DFT results

Within MACE-MPA-0+D3(BJ) (machine-learned potential), WMo3Se8 (P-6m2) is found to have a volume per atom of 20.4 Å³/atom. Within HSE06, Ta₄SnC₂As (P-6m2) (+2.4% biaxial strain in the (0001) plane) is found to have a volume per atom of 15.2 Å³/atom. SrAg₂In₆ (P4/mmm) was studied in r²SCAN, where its volume per atom equals 25.7 Å³/atom. Within HSE06, Cd₂Hg₂SeTe₃ (P3m1) is found to have a volume per atom of 33.9 Å³/atom. Within r²SCAN, Pm₂ScRhO₆ (P2₁/c) is found to have a volume per atom of 12.4 Å³/atom. Within r²SCAN, La₂Au₃Sn₆ (I4mm) is found to have a volume per atom of 26.0 Å³/atom. La₄CuGaAs₂F₂ (P6₃/mmc) was studied in r²SCAN, where its volume per atom equals 23.6 Å³/atom. Within HSE06, Tl2Hg3Te4 (C2/c) is found to have a volume per atom of 34.9 Å³/atom. Experimentally, it has a volume of 31.42 Å³/atom (293 K, diffraction). Within r²SCAN, Sc₆Zr₂N (C2/c) is found to have a volume per atom of 21.7 Å³/atom. Within PBEsol, SmAgTe₂ (R-3m) is found to have a volume per atom of 28.4 Å³/atom. Mg₄Bi (I4/m) was studied in r²SCAN, where its volume per atom equals 23.9 Å³/atom. Within HSE06+D3, Mn₃Ta₂O₈ (I4₁/a) (remark: D3 may have made this false) is found to have a volume per atom of 11.7 Å³/atom. Experiment gives it a volume of 11.81 Å³/atom (100 K, diffraction). LaSe₂F (P-1) was studied in r²SCAN, where its volume per atom equals 23.9 Å³/atom. Within r2SCAN+rVV10, RaSnO₃ (P6₃/mmc) is found to have a volume per atom of 14.9 Å³/atom. Ru3Ge7 (Im-3m) was studied in PBEsol, where its volume per atom equals 16.1 Å³/atom. Zn2Al2S2Se3 (P-3m1) was studied in rev-vdW-DF2, where its volume per atom equals 21.4 Å³/atom. YZn₂AlGa (P4/nmm) (1 + 1 superlattice) was studied in PET-MAD-S 1.6 (machine-learned potential), where its volume per atom equals 18.0 Å³/atom. Within TPSS, Pb₂SeS (P4/mmm) (+1.5% biaxial strain in the (001) plane) is found to have a volume per atom of 28.8 Å³/atom. Ca5Ge3 (I4/mcm) was studied in r²SCAN, where its volume per atom equals 27.3 Å³/atom. When it is measured, the volume is 27.69 Å³/atom (diffraction). GeMoO4 (P-1) was studied in r²SCAN, where its volume per atom equals 10.2 Å³/atom. Within r²SCAN, Rb₂TlPbF₆ (C2) is found to have a volume per atom of 20.3 Å³/atom. Within r²SCAN, Sc3PSe2 (C2/m) is found to have a volume per atom of 19.9 Å³/atom. Within r2SCAN+U, CuFe(PO₄)₂ (P2₁/m) is found to have a volume per atom of 12.0 Å³/atom. Within r2SCAN-L, InAl₂N₃ (P3m1) (-2% uniaxial strain along [0001]) is found to have a volume per atom of 11.9 Å³/atom. Within HSE06, Cd2Zn3Se5 (I-4m2) is found to have a volume per atom of 25.4 Å³/atom. Within r²SCAN, BaZrNbSe₅ (P-1) is found to have a volume per atom of 29.3 Å³/atom. Within AM05, Ca₅(BO₃)₃F (Cm) is found to have a volume per atom of 12.6 Å³/atom. When it is measured, the volume is 12.59 Å³/atom (diffraction). RhCuZnGa (F-43m) was studied in r²SCAN, where its volume per atom equals 13.1 Å³/atom. Within PBEsol, TlNaTeBr₄Cl₂ (C2) is found to have a volume per atom of 34.0 Å³/atom. Sr₄RhAg₃ (R-3m) was studied in HISS, where its volume per atom equals 29.0 Å³/atom. Ag₃Hg₂Zn₂ (I4/mmm) was studied in r²SCAN, where its volume per atom equals 17.9 Å³/atom. half-Heusler TiPtGe (F-43m) was studied in PBEsol, where its volume per atom equals 17.3 Å³/atom.